With r²SCAN, we obtain for Th2Pd intermetallic (No. 140) a volume per atom of 26.6 Å^3/atom. As measured, it has a volume of 26.48 Å³/atom (diffraction).
Calculations on AgAlTe2 (Fdd2) with PBEsol (remark: doubtful: it relaxed to a cell whose proportions differ from the given one's by over 8%) yield a volume per atom of 29.9 Å^3/atom. Experiment gives AgAlTe2 (I-42d) a volume of 29.31 Å³/atom (diffraction).
Calculations on KNa2LiRh2O6 (No. 12) with r²SCAN yield a volume per atom of 11.3 Å^3/atom.
Calculations on SnSiO3 (R3m) with BLYP+D3(BJ) (remark: doubtful) yield a volume per atom of 10.3 Å^3/atom.
With r²SCAN, we obtain for SrPbTeO6 (No. 149) a volume per atom of 15.3 Å^3/atom.
With r²SCAN, we obtain for SrMg4InPd2 (Immm) a volume per atom of 22.9 Å^3/atom.
Calculations on HfOS (I4/m) with r2SCAN+rVV10 yield a volume per atom of 17.7 Å^3/atom.
Calculations on MoMnCo4 (F-43m) with r²SCAN yield a volume per atom of 12.1 Å^3/atom.
Calculations on molybdenum cobalt silicide (Mo16Co13Si19) (No. 38) with r²SCAN yield a volume per atom of 12.1 Å^3/atom.
Calculations on AuCuIn4 intermetallic (No. 123) ((110) biaxial strain, ε = +1%) with PET-MAD-S 1.6 (machine-learned potential) yield a volume per atom of 22.5 Å^3/atom.
Calculations on ytterbium nickel arsenide (YbNi2As2) (No. 139) with PBEsol yield a volume per atom of 15.5 Å^3/atom.
Calculations on CuPS3 (No. 136) with PBEsol yield a volume per atom of 20.4 Å^3/atom.
With r²SCAN, we obtain for CaTiSi2O7 (No. 5) a volume per atom of 11.4 Å^3/atom.
Calculations on Ta3Co intermetallic (No. 223) with r²SCAN yield a volume per atom of 16.2 Å^3/atom.
With PBEsol, we obtain for strontium chromium niobium oxide (Sr2CrNbO6) (No. 12) (at 2 GPa) (remark: not the ground state) a volume per atom of 11.9 Å^3/atom.
Calculations on wurtzite ZnO (P63mc) (+2.4% biaxial strain in the (10-10) plane) with HSE06 yield a volume per atom of 12.2 Å^3/atom. When unstrained ZnO (P63mc) is measured, the volume is 11.90 Å³/atom (298 K, diffraction).
With r²SCAN, we obtain for Ac2P3N7 (No. 15) a volume per atom of 13.1 Å^3/atom.
Calculations on radium scandium protactinium oxide (Ra2ScPaO6) (No. 225) with r²SCAN yield a volume per atom of 16.1 Å^3/atom.
With rVV10, we obtain for Sb2O3 (diantimony trioxide) (No. 14) ((010) biaxial strain, ε = -2.4%) a volume per atom of 16.6 Å^3/atom. In experiments on unstrained Sb2O3 (Fd-3m), the volume is 17.17 Å³/atom (diffraction).
With PBEsol, we obtain for Sr2Co2GeSi (No. 99) a volume per atom of 22.4 Å^3/atom.
With PBEsol, we obtain for NiAu2Tl3In3 intermetallic (No. 189) a volume per atom of 21.6 Å^3/atom.
Calculations on In7N2P2Sb3 (No. 160) with PET-OMat-S (machine-learned potential) yield a volume per atom of 27.1 Å^3/atom.
Calculations on cesium thallium bismuth bromide (Cs2TlBiBr6) (No. 14) with r2SCAN+rVV10 yield a volume per atom of 39.7 Å^3/atom.
Calculations on Tl2Te (dithallium telluride) (No. 164) with HSE06+D3 yield a volume per atom of 33.2 Å^3/atom. Experiment gives Tl2Te (C2/c) a volume of 32.68 Å³/atom (293 K, diffraction).